Computed values

hexagonal Hf5Ga3 (space group P63/mcm, No. 193) by r2SCAN meta-GGA => energy above hull 0.0 meV/atom, cohesive energy 5.55 eV/atom, states at Fermi level 0.67 per eV per atom, unenhanced Sommerfeld coefficient 12.56 mJ/(mol K²), density 11.74 g/cm³, formation energy with spin-orbit coupling -0.513 eV/atom; vs measured: formation enthalpy -360 kJ/mol (by direct synthesis calorimetry)
orthorhombic Pd5CuGa6 (space group Cmmm, No. 65) by r2SCAN meta-GGA => energy above hull 96 meV/atom, cohesive energy 3.92 eV/atom, states at Fermi level 0.26 per eV per atom, unenhanced Sommerfeld coefficient 7.4 mJ/(mol K²), density 9.76 g/cm³
monoclinic Ba2Co2ClF7 (space group P21/m, No. 11) by r2SCAN+U => isochoric heat capacity (50 K) 70 J/(mol K), isochoric heat capacity (100 K) 157 J/(mol K), isochoric heat capacity (200 K) 240 J/(mol K), isochoric heat capacity (298 K) 269 J/(mol K), isochoric heat capacity (600 K) 292 J/(mol K), isochoric heat capacity (1000 K) 296 J/(mol K)
monoclinic Sc8IrAu2 (space group C2/m, No. 12) by r2SCAN meta-GGA => energy above hull 10 meV/atom, cohesive energy 4.83 eV/atom, states at Fermi level 0.36 per eV per atom, unenhanced Sommerfeld coefficient 9.2 mJ/(mol K²), density 6.75 g/cm³, formation energy with spin-orbit coupling -0.656 eV/atom
orthorhombic Ti2CuGe4 (space group Cmcm, No. 63) by r2SCAN, harmonic, at constant volume => harmonic heat capacity at 298 K by r2SCAN 162.4 J/(mol K)
CsCl-type VRu by PBEsol+DMFT => electronic heat capacity coefficient γ 9.950 mJ/(mol K²)
Pt2Ga3 in which Au and Sn respectively replace 4 of 8 Pt and 6 of 12 Ga atoms by r2SCAN meta-GGA (remark: it fails the test of stability) => volume change on forming from the elements 1.60 %, heat of formation -0.342 eV/atom, energy above competing phases 0.096 eV/atom
monoclinic Y2Zr2N3 (space group C2/m, No. 12) by r2SCAN meta-GGA => isochoric heat capacity (50 K) 18.9 J/(mol K), isochoric heat capacity (100 K) 64.4 J/(mol K), isochoric heat capacity (200 K) 121.1 J/(mol K), isochoric heat capacity (298 K) 145.6 J/(mol K), isochoric heat capacity (600 K) 166.6 J/(mol K), isochoric heat capacity (1000 K) 171.5 J/(mol K)